{"formula": "Ca3Mn2CoSi3", "sg": "C2/m", "xc": "r2SCAN meta-GGA", "volume [Å³/atom]": 20.0}
{"formula": "CuGeI₂", "sg": "#164", "xc": "HSE06 hybrid DFT", "computed band gap [eV]": 0.17}
{"formula": "TlFePdF₆", "sg": "#47", "xc": "r2SCAN+U", "density [g/cm³]": 5.68, "energy above competing phases [meV/atom]": 46}
{"formula": "boron nitride", "sg": "#42", "case": "+3% equibiaxial strain in (010), other strain components zero", "xc": "GFN1-xTB (tight binding)", "energy relative to the unstrained cell [meV/atom]": 51.20, "mean in-plane stress, positive in tension [GPa]": 27.36}
{"formula": "NbW", "sg": "#65", "xc": "DFT (PBE)", "remark": "without LO-TO splitting", "top optical phonon [cm-1]": 226}
{"formula": "rutile-type nickelous fluoride", "case": "start: HSE06", "measured": "band gap = 9.0 eV", "xc": "G0W0 from HSE06", "band gap by G0W0 from HSE06 [eV]": 8.06, "least direct gap within one spin by G0W0 from HSE06 [eV]": 8.14, "splitting of the conduction edge between the spins by G0W0 from HSE06 [eV]": 0.00, "splitting of the valence edge between the spins by G0W0 from HSE06 [eV]": 0.00}
{"formula": "(001)-oriented silicon surface with 4 O and 1 H as extra atoms (structure no. 752007)", "xc": "PBEsol", "energy from the start [eV]": 0.03}
{"formula": "K₅Na₃Pt₄As₈", "sg": "#25", "xc": "r2SCAN+rVV10", "volume [Å³/atom]": 25.2}
{"formula": "LiLaAsH", "sg": "#187", "xc": "DFT (PBE)", "energy of formation [eV/atom]": -1.05}
{"formula": "YMnZn", "sg": "#189", "xc": "r2SCAN meta-GGA", "energy of formation [eV/atom]": -0.23}
{"formula": "LaYAl₂O₆", "sg": "#155", "case": "neutral oxygen vacancy (6-fold site), pure-element reservoirs, 40-atom supercell", "xc": "MACE-MPA-0+D3(BJ) (machine-learned potential)", "defect formation energy [eV]": 6.52}
{"formula": "Ho₃O₃Br₂Cl", "sg": "#129", "xc": "DFT (PBE)", "density [g/cm³]": 6.42, "energy above competing phases [meV/atom]": 19}
{"formula": "O3-sodium chromium oxide", "sg": "#166", "xc": "r2SCAN+U", "net moment [μB/atom]": 0.00}
{"formula": "BaTe", "sg": "Pm-3m", "xc": "DFT (PBE)", "computed least direct gap [eV]": 1.08}
{"formula": "AlTaP₂N₆", "sg": "#15", "xc": "an optimally tuned hybrid (PBE-based)", "tuned share of exact exchange at short range [%]": 21.5, "spread of the Wannier function that it's tuned on [Å²]": 1.53}
{"formula": "Y3AlBr3", "sg": "Pm-3m", "xc": "r2SCAN meta-GGA", "volume [Å³/atom]": 28.4}
{"formula": "B4CO4", "sg": "I-4", "xc": "r2SCAN meta-GGA", "energy of formation [eV/atom]": -1.84}
{"formula": "Cs₄ClF₃", "sg": "#221", "xc": "WC", "hole mass (harmonic mean over directions) [m_e]": 1.857}
{"formula": "NaCl-type yttrium monosulphide", "measured": "volume = 20.65 Å³/atom (diffraction)", "xc": "DFT (PBEsol)", "volume [Å³/atom]": 20.3}
{"formula": "SrP₂N₄", "sg": "#40", "xc": "PBEsol, harmonic", "lowest optical phonon at Γ (negative if imaginary) by PBEsol [cm⁻¹]": 57, "highest phonon at Γ without the LO shift by PBEsol [cm⁻¹]": 1177, "lowest phonon among the waves that double the cell (negative if imaginary) by PBEsol [cm⁻¹]": 45, "top of the phonon spectrum by PBEsol [cm⁻¹]": 1200, "mean phonon frequency by PBEsol [cm⁻¹]": 531, "ratio of the lowest phonon gap's upper edge to its lower (1 if there is no gap) by PBEsol": 1.16}
{"formula": "beryllium-doped BAs with a dopant concentration of 10^18.75 cm⁻³, grown at 900 °C and anion share 0.5", "xc": "HSE (25% exact exchange, 33% in cubic BN) defect energies in mass action", "remark": "in holes, at the solubility limit", "log10 of the doping limit per cm³": 19.02}
{"formula": "TiNb₃Re₄C₂", "sg": "#99", "xc": "r2SCAN meta-GGA", "shear modulus [GPa]": 157, "Young's modulus [GPa]": 398}
{"formula": "SrVO₂N", "sg": "#99", "xc": "r2SCAN meta-GGA", "remark": "without LO-TO splitting", "top optical phonon [cm-1]": 983}
{"formula": "berlinite (AlPO4)", "sg": "P3121", "xc": "an optimally tuned hybrid (PBE-based)", "computed excess of the least direct gap over the band gap, by the optimally tuned hybrid [eV]": 0.09, "tuned share of exact exchange at short range [%]": 39.3, "spread of the Wannier function that it's tuned on [Å²]": 1.23}
{"formula": "Cu₃Be₂H", "sg": "#139", "xc": "r2SCAN meta-GGA", "volume [Å³/atom]": 8.8}
{"formula": "CsLiGeF6", "sg": "Imma", "xc": "r2SCAN meta-GGA", "bulk modulus [GPa]": 33}
{"formula": "RbCuSe", "sg": "#63", "case": "element: Cu", "xc": "PBEsol, harmonic", "frequency of the lowest optical phonon at the zone's centre by PBEsol (negative if imaginary) [cm⁻¹]": 16, "highest phonon at Γ without the LO shift by PBEsol [cm⁻¹]": 319, "lowest phonon among the waves that double the cell (negative if imaginary) by PBEsol [cm⁻¹]": -11, "most imaginary phonon (negative, or 0 if there is none) by PBEsol [cm⁻¹]": -11, "top of the phonon spectrum by PBEsol [cm⁻¹]": 324}
{"formula": "wurtzite aluminium antimonide", "measured": "AlSb (F-43m): Poisson's ratio = 0.268 (isotropic average of measured elastic constants), Knoop hardness = 4 GPa, longitudinal speed of sound = 4.85 km/s (298 K)", "xc": "DFT (PBEsol)", "elastic constant C13 [GPa]": 26.88, "elastic constant C33 [GPa]": 111.0, "elastic constant C44 [GPa]": 22.92, "Poisson's ratio (Hill average)": 0.275, "Vickers hardness (empirical estimate) [GPa]": 4.306, "longitudinal speed of sound in a polycrystal [km/s]": 4.654}
{"formula": "alpha-germanium(II) telluride", "sg": "#160", "case": "at 3 gigapascals", "measured": "GeTe (R3m) at ambient pressure: shear modulus = 20 GPa (resonant ultrasound spectroscopy at room temperature); GeTe (rhombohedral, R3m) at ambient pressure: Young's modulus = 58.5 GPa (ceramic, 300 K, derived from ultrasonic sound velocities)", "xc": "DFT (PBEsol)", "shear modulus (Hill average) [GPa]": 44.06, "Young's modulus (Hill average) [GPa]": 106.6, "elastic constant C11 [GPa]": 130.2, "elastic constant C12 [GPa]": 24.33, "elastic constant C13 [GPa]": 40.82}
{"formula": "Ta4WAl3B", "sg": "P-31m", "xc": "DFT (PBE)", "volume [Å³/atom]": 15.5}
{"formula": "Na₂SrTiO₄", "sg": "#121", "xc": "r2SCANh", "computed least direct gap [eV]": 5.81, "density [g/cm³]": 3.64, "energy above competing phases [meV/atom]": 58}
{"formula": "Al₃PSb₂", "sg": "#156", "xc": "PET-OMAD-S (machine-learned potential)", "remark": "without LO-TO splitting", "top optical phonon [cm-1]": 407}